According to HSE, MgB9N (R-3m) has a calculated band gap Eg of 2.37 eV.
At the r²SCAN level, CuNb3O12Th2 (C2/c) shows an enthalpy of formation of -3.08 eV atom⁻¹.
According to r2SCAN shifted to the HSE06 gap, BaN2Ti (P4/nmm) has a calculated absorption threshold measured from the band-gap energy of 0.25 eV, a photon energy at which the direct absorption coefficient reaches 10 μm⁻¹ of 2.86 eV, an absorption coefficient at 589 nm from direct transitions of 7.9 per μm and a limiting efficiency of a 0.5-micrometre-thick solar cell based on the direct absorption spectrum of 19.6 %.
According to r²SCAN, InIrRhZn (F-43m) has a calculated Eg (with SOC) of 0.00 eV.
According to HSE, Mg on C's site next to N on C's site in C (Fd-3m) (remark: shallow levels aren't counted) has a most positive stable charge state of 1 e and a lowest stable q of -1 e.
According to r²SCAN, La3N2Sb (Cmcm) has a magnetic moment per atom of 0.00 μB per atom.
According to r²SCAN, CoNi9Ge2 (P4/mmm) has an ε′(633 nm) of -14 and an optical dielectric constant (imaginary part, 633 nm) of 26.
According to r²SCAN, the Al2BaZn2(112) surface (I4/mmm) (outermost layer Zn, subsurface BaAl2) has a mean in-plane tensile surface stress of 1.0 N/m.
According to r²SCAN, GaMn8Ti3 (Cm) has a magnetic moment per atom of 0.00 μB per atom.
According to r2SCAN with HSE06 band edges, Cl on O's site in YBi(PO4)2 (I-4m2) (site 8i at 0.32 0 0.1) has a (+/-) charge transition level above the VBM of 3.79 eV and a (+/-) charge transition level below the CBM of 2.46 eV.
According to r²SCAN, α-CsReO4 (I41/amd) has an enthalpy of formation of -2.05 eV atom⁻¹. In the lab, CsReO4 (Pnma) shows a formation enthalpy of -1104 kJ/mol (evaluated thermochemical data).
At the r²SCAN level, La2NiRh3Sb4 (P-4m2) shows a density of states at the Fermi level of 0.62 per eV per atom.
According to MACE-MPA-0+D3(BJ) (machine-learned potential), In2SSe2 (Cm) (remark: without LO-TO splitting) has a highest-frequency Γ mode without LO–TO splitting of 294 cm⁻¹.
According to r2SCAN+rVV10, AuSb2Sn2 (Pbam) has a calculated Eg (with SOC) of 0.00 eV.
At the r²SCAN level, interstitial O in Hf3N (R-3c) shows a binding energy of a single interstitial O atom of 5.37 eV, a lattice volume expansion due to a single oxygen interstitial of 0.4 Å^3 and a ΔM_tot of the cell on adding one O atom of 0.00 μ_B.
At the HSE level, Fr3AuS2 (R-3c) shows a calculated minimum direct energy gap of 2.65 eV, a calculated Eg (with SOC) of 2.60 eV and a calculated direct band gap with SOC of 2.60 eV.